Simulation summary

Na4CdTl3 [P-4m2, tetragonal], -2% biaxial strain in the (100) plane by revPBE => calculated band gap 0.0 eV
CsCl [P63/mmc, hexagonal] by PBE => net moment 0.0 μB per atom
rock-salt BaTe [Fm-3m] by PBE => volume 44 Å³ per atom [measured: volume 42.62 Å³/atom (diffraction)]
Ni8O9 [P-1] by r2SCAN+U => density 6.35 g/cm³, states at Fermi level 0.344 per eV per atom
β-GaO(OH) [Pmn21, orthorhombic] by r2SCAN => density 5.41 g/cm³, energy above competing phases 14 meV/atom, cohesive energy 4.42 eV/atom [measured: GaO(OH) (phase not stated): density 5.23 g/cm³ (orthorhombic)]
BaTlGa [P63mc, hexagonal] by r2SCAN => volume 31 Å³ per atom
LiGaBr4 [P21/c, monoclinic] by HSE06+D3 => calculated band gap 4.7 eV
LiSbS2 [Cm] by rev-vdW-DF2 => density 3.81 g/cm³, energy above competing phases 15 meV/atom, states at Fermi level 0.00 per eV per atom
GaAlSb2 [R-3m] by r2SCAN => energy of formation 0.1 eV per atom
Hg2UO4 [Cmmm, orthorhombic] by r2SCAN+rVV10 => net moment 0.0 μB per atom
GdAg2 [I4/mmm] by r2SCAN => largest atomic moment 7.15 μB, magnetisation 0.00 T, size of the spin polarisation at Fermi level 0.0 %, lead of parallel spins over the best other order -14 meV per magnetic atom
Ga4GeSiS4 [R3m] by HSE06 => calculated band gap 1.3 eV
LaPd2Pb [P4/mmm, tetragonal] by rSCAN (remark: doubtful: it includes the strain energy of another functional's geometry) => energy of formation -0.6 eV per atom
Cs2CdPdF6 [Fm-3m] by r2SCAN+rVV10 => density 5.81 g/cm³, cohesive energy 3.73 eV/atom
Sr3MgP [Pm-3m, cubic] by r2SCAN => volume 41 Å³ per atom
BeSnF4 [C2/c, monoclinic] by r2SCAN+rVV10 => volume 13 Å³ per atom